Benchmark for layered LiCoO2

Poisson's ratio. Calculations give 0.263 with DFT (LDA), 0.262 with vdW-DF2, 0.259 with DFT-PBEsol, 0.238 with r2SCAN+D3, 0.243 with HSEsol, 0.235 with HSE06+D3, 0.253 with vdW-DF3-opt2, 0.313 with MACE-MPA-0 (machine-learned potential), 0.24 with r2SCAN+D4, 0.243 with PBE0, 0.261 with RPBE, 0.242 with DFT (r2SCAN), 0.247 with DFT-PBE and 0.243 with hybrid DFT (HSE06). Experiment gives 0.24 (pulse-echo ultrasound).

Transverse speed of sound. Calculations give 4.23 km/s with DFT-PBEsol, 4.54 km/s with r2SCAN+U, 4.472 km/s with DFT (r2SCAN), 3.605 km/s with MACE-MPA-0 (machine-learned potential), 4.247 km/s with DFT-PBE, 4.166 km/s with PET-OMAD-S (machine-learned potential), 4.267 km/s with DFT (LDA), 4.179 km/s with revPBE and 4.54 km/s with r2SCAN+U, from the elastic constants. In the lab it is 4.09 km/s (roughly, at 95% of full density, by pulse-echo ultrasound, on a textured polycrystal) and 4.088 km/s (polycrystal, 95% dense, ultrasonic pulse-echo).

Lattice constant c. Calculations give 14 Å with PBE0, 13.94 Å with DFT (r2SCAN), 14.19 Å with revPBE, 13.74 Å with revPBE+D3, 14.01 Å with DFT-PBE, 13.76 Å with HSE06+D3, 13.89 Å with rev-vdW-DF2, 13.8 Å with DFT-PBEsol, 14 Å with hybrid DFT (HSE06), 13.79 Å with PBE+D3, 13.54 Å with DFT (LDA), 13.93 Å with optB88-vdW, 13.95 Å with r2SCANh and 13.97 Å with MS2. Measurements give 14.053 Å (layered rhombohedral, hexagonal setting, powder XRD), 14.052 Å (α-NaFeO2 type), 14.08 Å (powder X-ray diffraction) and 14.045 Å (layered rhombohedral).

Formation energy. Calculations give -1.499 eV/atom with DFT-PBE, -1.791 eV/atom with DFT (LDA), -1.807 eV/atom with r2SCANh, -1.813 eV/atom with vdW-DF2, -1.682 eV/atom with rVV10, -1.707 eV/atom with hybrid DFT (HSE06), -1.829 eV/atom with MS2, -1.751 eV/atom with DFT (r2SCAN), -1.562 eV/atom with PBE+D3, -1.604 eV/atom with vdW-DF-cx, -1.793 eV/atom with r2SCAN+D3, -1.582 eV/atom with DFT-PBEsol, -1.844 eV/atom with B3LYP and -1.721 eV/atom with PBE0. Experiment gives -678.1 kJ/mol, or -1.757 eV/atom (formation enthalpy, powder, 298 K, high-temperature oxide melt drop solution calorimetry) and -679.6 kJ/mol, or -1.761 eV/atom (formation enthalpy, powder, 300 K).

Shear modulus. Calculations give 93.1 GPa with PBE+D3, 92.11 GPa with DFT-PBEsol, 83 GPa with DFT-PBE, 102 GPa with DFT (r2SCAN), 104 GPa with PBE0, 104 GPa with hybrid DFT (HSE06), 116 GPa with r2SCAN0, 108 GPa with r2SCANh, 97.52 GPa with DFT (LDA), 93.1 GPa with B3LYP, 90.7 GPa with optB88-vdW, 91 GPa with rev-vdW-DF2, 87.5 GPa with PBE+U and 105 GPa with r2SCAN+U. Experiment gives 80 GPa (pulse-echo ultrasound).

Thermal expansion at 300 K. Calculations give 12.67 10⁻⁶/K with PET-OMAD-S (machine-learned potential), 11.29 10⁻⁶/K with DFT-PBEsol, 11.2 10⁻⁶/K with a learned potential, quasi-harmonic to first order, on a structure that the potential relaxed and DFT didn't and 14 10⁻⁶/K with PET-OMAD, quasi-harmonic to first order (on a structure that the potential relaxed and DFT didn't), by a learned potential. In the lab it is 13 10⁻⁶/K (polycrystal, 95% dense, 323 to 673 K, dilatometry).

Young's modulus. Calculations give 232 GPa with DFT-PBEsol, 254 GPa with DFT (r2SCAN), 187 GPa with MACE-MPA-0+D3(BJ) (machine-learned potential), 210 GPa with DFT-PBE, 196 GPa with RPBE, 238 GPa with vdW-DF-cx, 273 GPa with HSEsol, 260 GPa with r2SCAN+U, 259 GPa with PBE0, 258 GPa with hybrid DFT (HSE06), 227 GPa with optB88-vdW, 246.3 GPa with DFT (LDA), 243 GPa with revPBE+D3 and 233 GPa with B3LYP. In the lab it is 191 GPa (nanoindentation) and 198 GPa (pulse-echo ultrasound).

Heat capacity at 300 K. Calculations give 73.48 J/(K mol LiCoO2) with PET-OMAD-S (machine-learned potential), 70.8 J/(K mol LiCoO2) with a learned potential, quasi-harmonic to first order, at constant pressure, on a structure that the potential relaxed and DFT didn't, 72.84 J/(K mol LiCoO2) with DFT-PBEsol and 74.4 J/(K mol LiCoO2) with PET-OMAD, quasi-harmonic to first order, at constant pressure (on a structure that the potential relaxed and DFT didn't), by a learned potential. In the lab it is 71.56 J/(mol K) (heat capacity, 298.15 K, adiabatic calorimetry).

Lattice constant a. Calculations give 2.803 Å with r2SCAN+D4, 2.833 Å with rev-vdW-DF2, 2.786 Å with DFT (LDA), 2.809 Å with DFT (r2SCAN), 2.796 Å with hybrid DFT (HSE06), 2.781 Å with r2SCAN0, 2.774 Å with HSE06+D3, 2.807 Å with r2SCAN+U, 2.815 Å with DFT-PBEsol, 2.867 Å with rVV10, 2.802 Å with r2SCAN+rVV10, 2.848 Å with DFT-PBE, 2.823 Å with vdW-DF-cx and 2.797 Å with PBE0. Measurements give 2.82 Å (layered).

Longitudinal speed of sound. Calculations give 7.246 km/s with revPBE, 7.524 km/s with DFT (LDA), 7.417 km/s with DFT-PBEsol, 7.303 km/s with PET-OMAD-S (machine-learned potential), 6.914 km/s with MACE-MPA-0 (machine-learned potential), 7.666 km/s with DFT (r2SCAN), 7.327 km/s with DFT-PBE, 7.72 km/s with r2SCAN+U and 7.72 km/s with r2SCAN+U, from the elastic constants. In the lab it is 6.961 km/s (polycrystal, 95% dense, ultrasonic pulse-echo) and 6.96 km/s (roughly, at 95% of full density, by pulse-echo ultrasound, on a textured polycrystal).